Crystal & Symmetry & Method & Remark & Result & experiment \\
\hline
In₄Te₃ & Pnnm, orthorhombic & revPBE+D3 & - & lattice constant a 12.713 Å; unit-cell edge length b 15.337 Å; c-axis lattice parameter 4.470 Å & a = 12.749 Å (single crystal, single-crystal X-ray diffraction, on the paper's own axes) \\
Ti₆Hf₂NbIn₃ & Cmmm, orthorhombic & optB86b-vdW & doubtful: it includes the strain energy of another functional's geometry & energy of mixing ΔE_mix (reference states: Ti₂NbIn and Ti₂HfIn, both in space group P4/mmm) 5.939 meV per atom & - \\
CsPrSiO4 & P21/m & r2SCAN & - & average volume of cesium atoms by Bader partitioning 36.4 Å3; average volume of praseodymium atoms by Bader partitioning 17.7 Å3; average volume of silicon atoms by Bader partitioning 2.8 Å3; average volume of oxygen atoms by Bader partitioning 17.4 Å3 & - \\
rutile-type ZrO₂ & - & r2SCAN & without LO-TO splitting & ω_max(Γ) 779 cm^-1 & ZrO2 (monoclinic, P21/c): highest zone-centre phonon 757 cm⁻¹ (highest Raman-active mode, Raman spectroscopy) \\
TbHoO₂(CN₂) & P3m1, trigonal & r2SCAN & 4f levels left out & energy above the convex hull 1 meV per atom; calculated density 6.77 g/cm3 & - \\
Rh₈CoNi & P2/m, monoclinic & PBEsol & - & V/N 13.0 Å³/atom & - \\
Mn(N₂H₅)₂(SO₄)₂ & P1̄, triclinic & r²SCAN+U+rVV10 & - & mean Mn spin magnetic moment including the spin polarization it induces 5 μB & - \\
Ag₂GeTeSe₂ & Cmc2₁, orthorhombic & HSE06+D3 & with a line 86% as strong at 264 cm⁻¹ & HSE06 frequency of the most intense IR mode 309 cm^-1 & - \\